Computed values

- Li₂SrGeTe₄ (No. 121), (100) slab: r2SCAN meta-GGA E_vac − E_VBM 5.84 eV
- ZnSO₄ (No. 63), (111) slab, terminated by half a plane of Zn, with O beneath, from the bulk band edges: r2SCAN meta-GGA E_vac − E_VBM 8.25 eV
- TaWReS₆ (No. 8), 2D sheet, N = 3 layers: vdW-DF2 (remark: doubtful) E_vac − E_VBM 5.62 eV
- ThCr2Si2-type BaZn₂P₂, (101) slab, P-terminated, with Zn beneath, from the bulk band edges: HSE06 hybrid DFT E_vac − E_VBM 4.81 eV; vs experiment: BaZn2P2 (I4/mmm): surface ionisation energy = 4.9 eV (powder, photoelectron yield spectroscopy)